DFT results

CdGe₂O₆Zn [C2/c]
functional: HSE06 hybrid DFT
formation enthalpy: -1.57 eV atom⁻¹

ZrCu [Pm-3m]
functional: r2SCAN meta-GGA
magnetic moment per atom: 0.39 Bohr magnetons per atom

FeO₄RuZn [Imma]
functional: r2SCAN+U
largest site-resolved magnetic moment: 3.96 Bohr magnetons
magnetization: 0.92 T
abs(P(EF)): 100 %
min(E_non-FM) − EFM: 6 meV per magnetic atom

CdZr [P4mm]
functional: r2SCAN meta-GGA
density ρ: 7.77 g/cm³
cohesive energy (E_coh): 3.52 eV atom⁻¹
total density of states (TDOS) at EF: 0.679 per eV per atom

Al₂LiNi [Fm-3m], pressurized to 8 GPa
functional: WC
minimum optical phonon frequency ω_min at the Γ point (imaginary modes negative): 249.9 1/cm

Mg₄SeTe₇Zn₄ [Pm]
functional: DFT (PBE)
directionally averaged hole effective mass (harmonic mean): 0.331 m_e
enthalpy of mixing ΔH_mix from the P3m1 end members MgZnSe₂ and MgZnTe₂: 24.80 meV atom⁻¹

InPS4 [I-4]
functional: r2SCAN+rVV10
effective hole mass mh* along the direction of largest mass: 1.159 m_e
splitting between the top two valence bands at the VBM: 0.56 eV

CMgNi₃ [Pm-3m]
functional: DFT (PBEsol)
volume per atom: 10.7 Å3/atom

tetragonal As₂BaNi₂ [I4/mmm]
functional: DFT (PBE)
volume per atom: 20.4 Å3/atom

Ba2YTaO6 [Fm-3m]
functional: a calculation of effective masses (r2SCAN on HSE06's structure, without spin-orbit coupling)
mean hole effective mass mh*: 2.21 m_e
m*_DOS,e: 2.45 m_e
electron effective mass in the lightest direction: 0.66 m_e
m*e along the heaviest axis: 0.66 m_e
energy separation to the next conduction band at the CBM: 0.00 eV
density of states effective mass of holes mdh: 7.20 m_e

Yb2InSn2 [P4bm]
functional: r2SCAN meta-GGA
density ρ: 8.46 g/cm³
cohesive energy (E_coh): 3.21 eV atom⁻¹
total density of states (TDOS) at EF: 0.759 per eV per atom

B1 scandium(III) nitride, +2% [001] uniaxial strain
functional: DFT (PBEsol)
volume per atom: 11.3 Å3/atom
observed: unstrained ScN (Fm-3m): volume = 11.39 Å³/atom (diffraction)

As₂Ga₂In₃P₃ [Imm2], (001)-plane biaxial strain: +0.5%
functional: DFT (PBEsol)
energy relative to the unstrained structure: 0.324 meV atom⁻¹
mean in-plane stress (negative in compression): 0.473 GPa

Mo₂Ta [P-3m1]
functional: AM05
formation enthalpy: -0.11 eV atom⁻¹

Hg₁₃Li₂Mn₂O₃ [C2/m]
functional: r2SCAN meta-GGA
formation enthalpy: -0.65 eV atom⁻¹

AlB2-type scandium diboride, pressurized to 6 GPa
functional: DFT (PBE)
minimum optical phonon frequency ω_min at the Γ point (imaginary modes negative): 433.2 1/cm

B₄LiMn [P6/mmm]
functional: r2SCAN meta-GGA
volume per atom: 8.4 Å3/atom

Zn2SiO4 [Fd-3m]
functional: HSE06@PBE
calculated bandgap: 4.54 eV
observed: Zn2SiO4 (willemite, R-3): band gap = 5.4 eV

BeLa₂O₄ [P2₁/c]
functional: DD-r2SCANH with spin-orbit coupling
calculated bandgap: 6.39 eV

PdF2-type cobalt difluoride
functional: r2SCAN+U
density ρ: 5.00 g/cm³
E_hull (compound itself excluded from the hull): 25 meV atom⁻¹
observed: CoF2 (tetragonal, P42/mnm): density = 4.46 g/cm³

TON-type SiGeO4 with 0 NH bridges
functional: PBE-D3
bulk modulus B (isotropic strain): 24.8 GPa
n: 1.523
DC dielectric constant: 4.22

Au₃Bi₂K₃ [R-3m]
functional: r2SCAN+rVV10
modulus of elasticity: 31 GPa

BiCsPb [Imm2]
functional: r2SCAN meta-GGA
doping-optimised n-type power factor along the most favourable axis at 600 K for a 10 fs scattering time: 98.1 μW/(cm K²)
peak thermoelectric power factor (PF) for holes along the most favourable axis at 600 K with a constant relaxation time of 10 fs: 95.2 μW/(cm K²)
conductivity effective mass at an electron concentration of 10²⁰ cm⁻³ and 600 K: 0.38 m_e
hole m*_cond at p = 10²⁰ cm⁻³ and 600 K: 0.62 m_e
two-signed S(600 K): 413 μV/K

In₂Li₃ [R-3m]
functional: r2SCAN meta-GGA
volume per atom: 18.9 Å3/atom
observed: volume = 19.18 Å³/atom (diffraction)